DFT results

formula  symmetry  system  theory  remark  result  expt.
BaAu2SnSeS3  P1  -  r2SCAN+rVV10  -  elastic constant C11 49.8 GPa; elastic constant C12 25.5 GPa; elastic constant C13 29.5 GPa; elastic constant C22 46.3 GPa; elastic constant C23 28.1 GPa; elastic constant C33 56.1 GPa  -
Sc3Ni8Rh  R3m  -  r2SCAN meta-GGA  -  bulk modulus B_0 167 GPa  -
CsMo3Te3  P63/m  -  MS-PBEl  doubtful: it includes the strain energy of another functional's geometry  E_form -0.53 eV per atom  -
Ni8Al  I4/mmm  -  PBEsol+DMFT  -  maximum dynamically screened moment of a d shell in the paramagnetic state 0.221 μB; largest instantaneous d-shell magnetic moment 1.024 μB; mass enhancement factor 1.937  -
LiBaAs  P-6m2  -  r2SCAN+rVV10  -  elastic constant C11 80.5 GPa; elastic constant C12 21.7 GPa; elastic constant C13 13.5 GPa; elastic constant C33 85.2 GPa; elastic constant C44 19.1 GPa  -
CsPtF6  R-3m  -  r2SCAN meta-GGA  -  E_form -1.94 eV per atom  -
Hf3Te2  I4/mmm  -  r2SCAN+rVV10  -  rms vibrational amplitude of hafnium along a single axis at T = 298 K 0.075 angstrom; rms vibrational amplitude of tellurium along a single axis at T = 298 K 0.079 angstrom  -
AgCu2Al  I4/mmm  -  DFT (PBEsol)  -  bulk modulus B_0 139 GPa  -
Sc6SiS5  C2/m  -  r2SCAN meta-GGA  -  average interband ε₂ between 800 and 2500 nm 7.1  -
BaIrIn2  Cmcm  -  HSE06 hybrid DFT  -  density of states within about 0.2 eV of the Fermi energy 0.422 states/eV per atom  -
MgMn2SnO6  R3  -  r2SCAN+U shifted to the HSE06 gap  -  calculated offset of the absorption onset above the band gap 0.14 eV; optical absorption edge at 10 μm⁻¹ (direct transitions only) 1.91 eV; α at 589 nm (direct transitions only) 40 per μm; limiting efficiency of a 0.5-micrometre-thick solar cell based on the direct absorption spectrum 24.8 %  -
CdFe2O4 (cadmium ferrite)  Imma  on the lattice of MgFe2O4  vdW-DF-cx  -  density of states within about 0.4 eV of the Fermi energy 0.272 states/eV per atom; spin polarization near the Fermi level 28.72 %; largest local spin magnetic moment μ_spin 3.513 μB  -
Ti4Co4Ge7  I4/mmm  -  r2SCAN meta-GGA  -  450 nm reflectance 44 %; 550 nm reflectance 46 %; 633 nm reflectance 47 %; 650 nm reflectance 48 %  -
Ba3Ir(CN)3  P63/m  -  HSE06 hybrid DFT  -  ε_∞ 5.40; real part of the refractive index 2.32; birefringence 0.161; reflectance R (hν < E_g) 0.159; clamped-ion polarisability 30.6 Å³ per formula unit  -
calcium ferrite-type CaAl2O4  -  positive charge carriers (holes)  HSE06 with spin–orbit coupling  -  absolute Seebeck coefficient S(T = 300 K) at doping level N = 1e+18 cm⁻³ 616 uV/K; absolute Seebeck coefficient S(T = 300 K) at doping level N = 1e+19 cm⁻³ 418 uV/K; absolute Seebeck coefficient S(T = 300 K) at doping level N = 1e+20 cm⁻³ 228 uV/K; absolute Seebeck coefficient S(T = 300 K) at doping level N = 1e+21 cm⁻³ 86 uV/K  -
Ca6N3HCl2  P-3m1  -  r2SCAN meta-GGA  -  electron band mass 1.00 m₀  -
rock-salt hafnium carbide  Fm-3m  -  SCAN  -  isotropic shear modulus 194 GPa; isotropic modulus of elasticity E 464 GPa; isotropic Poisson's ratio 0.197; elastic tensor component C11 539 GPa; elastic tensor component C12 113 GPa; elastic tensor component C13 113 GPa  shear modulus = 195 GPa (room-temperature experiment of Brown et al. 1966), Young's modulus = 424.4 GPa (298 K, density 11.94 g/cm3), Poisson's ratio = 0.18 (298 K), C11 = 500 GPa (B1 NaCl, 298 K), C12 = 114 GPa (B1 NaCl, 298 K)
Sr5CaTe6  C2/m  conduction-band electrons  HSE06 with spin–orbit coupling  -  absolute Seebeck coefficient S(T = 900 K) at doping level N = 1e+18 cm⁻³ -620 uV/K; absolute Seebeck coefficient S(T = 900 K) at doping level N = 1e+19 cm⁻³ -422 uV/K; absolute Seebeck coefficient S(T = 900 K) at doping level N = 1e+20 cm⁻³ -230 uV/K; absolute Seebeck coefficient S(T = 900 K) at doping level N = 1e+21 cm⁻³ -75 uV/K  -
TiCr3Al2C2  P3m1  (0001) surface, ending in Al over Cr and C and, on the other side, ending in Ti over C  r2SCAN meta-GGA  -  mean surface energy γ 2.34 J/m²; average isotropic surface stress (positive = tensile) 1.3 N/m  -
Cs2SnI6  Fm-3m  -  Meep, on r2SCAN with the gap of HSE06  -  extinction ratio of the wire-grid polariser at a wavelength of 193 nm 32.4 dB; optical transmission through the wire-grid polarizer (WGP) at 193 nm 30 %  -
Sn2Bi2STe4  P-3m1  -  DFT-LDA  doubtful: it includes the strain energy of another functional's geometry  E_form -0.27 eV per atom  -
tetragonal Cu2CdSnS4(001) with a cubic RbF(100) overlayer  -  -  r2SCAN+rVV10  -  interface separation energy 0.395 J/m²; shortest interfacial contact distance 2.17 angstrom; dipole-induced potential shift at the interface -1.50 eV  -
Mg2Sn9O13  C2/m  -  r2SCAN meta-GGA  -  electronic DOS at the Fermi energy 0.044 per eV per atom  -
HfZr2Pt4Sb4  I-42m  -  r2SCAN meta-GGA  -  rms thermal displacement of Hf atoms parallel to c at 298 K 0.065 angstrom; Hf RMS displacement ⊥ c at 298 K 0.065 angstrom; rms thermal displacement of Zr atoms parallel to c at 298 K 0.066 angstrom; Zr RMS displacement ⊥ c at 298 K 0.065 angstrom; rms thermal displacement of Pt atoms parallel to c at 298 K 0.071 angstrom; Pt RMS displacement ⊥ c at 298 K 0.070 angstrom  -